DFT results

Within DFT (r2SCAN), VYO4 [No. 63] is found to have a number of 4d electrons per yttrium atom in filled states of 1.1, an occupied Y 4d band center relative to the valence band maximum of -2.53 eV, a number of 3d electrons per vanadium atom in filled states of 2.9, an occupied V 3d band center relative to the valence band maximum of -2.91 eV, a number of 2p electrons per oxygen atom in filled states of 4.8 and an occupied O 2p band center relative to the valence band maximum of -1.84 eV. the junction between Ge and In0.4375Ga0.5625As0.125P0.875 (substrate: Ge(110)) was studied in HSE06 with spin–orbit coupling, where its valence band step from In0.4375Ga0.5625As0.125P0.875 to Ge equals 0.921 eV, its calculated band gap of Ge equals 0.716 eV and its calculated band gap of In0.4375Ga0.5625As0.125P0.875 equals 1.815 eV. Within DFT (r2SCAN), Sn2Co3CuS8 [No. 44] (T = 300 K) (remark: metallic, and in good metals electrons carry most of the heat; the lattice part leaves out scattering by electrons, so may be too high) is found to have an a-axis lattice thermal conductivity of a single 100 nm grain of 3.4 W/m-K, a b-axis lattice thermal conductivity of a single 100 nm grain of 3.5 W/m-K and a single-grain lattice thermal conductivity κ_l (c axis, 100 nm grain) of 3.0 W/m-K. Within DFT (r2SCAN), Zr5C3N2 [No. 166] is found to have a worst-axis resistivity scaling figure of merit ρ_0 × λ of 21.2 ×10⁻¹⁶ Ω m². Within DFT (r2SCAN), GaNb4C3(0001) [No. 194] (Ga termination above Nb) is found to have a work function Φ of 4.34 eV. Within SevenNet-0 (machine-learned potential), Cu5AgTa2 [No. 123] is found to have a single-crystal elastic constant C44 of 76.06 GPa, a Poisson's ratio (Voigt–Reuss–Hill average) of 0.382, a longitudinal wave speed c_L in a polycrystal of 4.699 km/s, a S-wave velocity of the polycrystalline material of 2.052 km/s and a Debye temperature Θ_D from the average sound velocity of 286.6 K. GaCr2V(011) [No. 40] (a half-occupied layer of Cr termination above VCrGa) was studied in DFT (r2SCAN), where its work function Φ equals 4.19 eV. Within PBEsol with spin–orbit coupling, IrGe [Pnma] is found to have a plasma frequency of 4.5 eV, a root-mean-square Fermi velocity of 0.45 ×10⁶ m/s, an ω_log of 8.9 meV, an Allen–Dynes root-mean-square phonon frequency ω_2 of 14 meV, an electron-phonon coupling constant λ times mean square phonon energy of 150 meV² and a phonon energy at which the cumulative electron-phonon coupling λ(ω) reaches half its total of 8.2 meV. Within DFT (r2SCAN), In3CuSr [No. 107] is found to have an E_form of -0.39 eV/atom. Within r2SCAN+rVV10, MnBi(10-10) (P6_3/mmc) on top of ZrCoBi(110) (F-43m) (remark: this method failed a lab check: work of separation) is found to have an ideal work of separation of 2.01 J m⁻². Pt9TiZr2 [No. 123] was studied in DFT (r2SCAN), where its number of 4d electrons per zirconium atom in filled states equals 2.9, its occupied Zr 4d band center relative to the Fermi level equals -4.46 eV, its number of 3d electrons per titanium atom in filled states equals 2.7, its occupied Ti 3d band center relative to the Fermi level equals -3.64 eV, its number of 5d electrons per platinum atom in filled states equals 9.0 and its occupied Pt 5d band center relative to the Fermi level equals -4.27 eV. Tl4TmBi3S8 [R-3m] was studied in r2SCAN+rVV10 (remark: 4f levels left out), where its energy above the convex hull equals 1 meV per atom, its volumetric mass density equals 7.37 g cm⁻³ and its formation enthalpy with spin-orbit coupling equals -0.728 eV/atom. Within HISS, CuAgCa4N2(010) [No. 38] (7.0 Å thick film) (remark: doubtful: it includes the strain energy of another functional's geometry) is found to have a specific surface energy of 1.16 J m⁻². Fe4MnVSi2 [No. 166] was studied in r2SCAN with spin–orbit coupling, where its V orbital moment for magnetization along the c axis equals 0.003 μB and its m_L(V) with spins along the a direction equals -0.002 μB. Within r2SCAN and r2SCAN+rVV10, ordered MoSe0.5S1.5 [No. 156] is found to have a highest linear electro-optical (Pockels) coefficient of 2.75 pm/V, a largest product of the cubed refractive index and the Pockels coefficient of 41.1 pm/V and a maximum n³r/ε with ε along the applied field of 6.74 pm/V. Within r2SCAN with HSE06 band edges, interstitial Rh in Rh2HgSe4 [No. 227] is found to have a (+/0) donor level above the valence band of 0.94 eV and a (+/0) donor level below the conduction band of 0.01 eV. Within r2SCAN+U shifted to the HSE06 gap, Cr2MgO6 [No. 12] is found to have a refractive index at 589 nm at 5° to the c axis of 2.15, a refractive index (589 nm, nearly ⊥ bc plane) of 2.33 and a b-axis refractive index at 589 nm of 2.34. Within DFT (r2SCAN), Al3FeHf2 [No. 194] is found to have a net magnetic moment μ of 0.00 μB per atom. Nb5Cr [P4/mmm] was studied in DFT (r2SCAN), where its calculated VBM–CBM gap equals 0.00 eV. Within r2SCAN with the coupling to phonons, Ti2ZrO [No. 65] (spin-orbit: if heavy) is found to have a γ (r2SCAN, with SOC correction if any) of 6.90 mJ/(mol K²). Within DFT (r2SCAN), CaMgS2 [Cmcm] is found to have a minimum Mg–S interatomic distance of 2.41 angstrom and a minimum Ca–S interatomic distance of 2.70 angstrom. Within DFT (PBEsol), PdCuZnAl [P4mm] (remark: without LO-TO splitting) is found to have a highest Γ-point phonon frequency of 301 1/cm. Within GFN1-xTB (tight binding), Ti3HfC4 [Cmmm] (remark: without LO-TO splitting) is found to have a highest Γ-point phonon frequency of 664 1/cm. V2BiLaO8 [No. 119] was studied in DFT (r2SCAN), where its maximum longitudinal piezoelectric stress coefficient equals 1.19 C/m2, its effective d_33 along the optimum direction equals 12.7 pC/N, its highest piezoelectric d constant for shear deformation equals 22.2 pC/N, its magnitude of d_h equals 0.0 pC/N, its max. longitudinal piezo voltage constant g equals 30.9 mV m/N and its max. thickness-mode k² equals 1.9 %. Within r2SCAN+rVV10 with HSE06 band edges, a film of TeO2(101) (P4_12_12) on RbNdSe2(10-14) (R-3m) (remark: 4f levels left out) is found to have a valence band step from RbNdSe2 to TeO2 of -1.85 eV and a conduction band step from RbNdSe2 to TeO2 of -0.236 eV. Within DFT (r2SCAN), Al2Pt2PdLa [No. 164] is found to have a worst-axis resistivity scaling figure of merit ρ_0 × λ of 22.5 ×10⁻¹⁶ Ω m². As measured, CrO2 (P42/mnm) has a saturation magnetisation of 0.647 T (298 K). CrO2 [No. 62] was studied in DFT (r2SCAN), where its maximum on-site magnetic moment equals 1.80 μB, its magnetization equals 0.75 T, its magnitude of the spin polarisation of the Fermi-level density of states equals 100 % and its energy change from FM to the most stable non-FM ordering equals 54 meV per magnetic atom. Experimentally, VO2 (monoclinic M1, P21/c) has a bulk modulus of 194 GPa (single crystal, 300 K, single-crystal XRD equation of state). Within r2SCAN+U, VO2 [P4/ncc] is found to have a bulk modulus B of 162 GPa. Ga4Rh5Co [No. 123] was studied in DFT (r2SCAN), where its plasma frequency equals 2.90 eV, its Fermi velocity v_F (rms) equals 4.28 ×10⁵ m/s, its product of electrical resistivity ρ and carrier mean free path λ equals 28.7 ×10⁻¹⁶ Ω m², its lowest plasma frequency ω_p equals 2.08 eV, its largest principal plasma frequency equals 3.24 eV and its product of resistivity and electron mean free path along the most favourable axis equals 24.5 ×10⁻¹⁶ Ω m². I-42d CuAlS2(101) on F-43m YPtSb(110) was studied in r2SCAN+rVV10, where its ideal work of separation equals 1.15 J m⁻², its minimum distance across the interface d_min equals 2.44 angstrom and its interface dipole potential step ΔV equals 1.31 eV. ordered Ga0.2Al0.8Sb [No. 44] was studied in r2SCAN and r2SCAN+rVV10, where its highest linear electro-optical (Pockels) coefficient equals 2.85 pm/V, its largest product of the cubed refractive index and the Pockels coefficient equals 103 pm/V and its maximum n³r/ε with ε along the applied field equals 8.44 pm/V. BaAg2SnSe3S [P1] was studied in r2SCAN+rVV10, where its electron effective mass equals 0.29 m₀.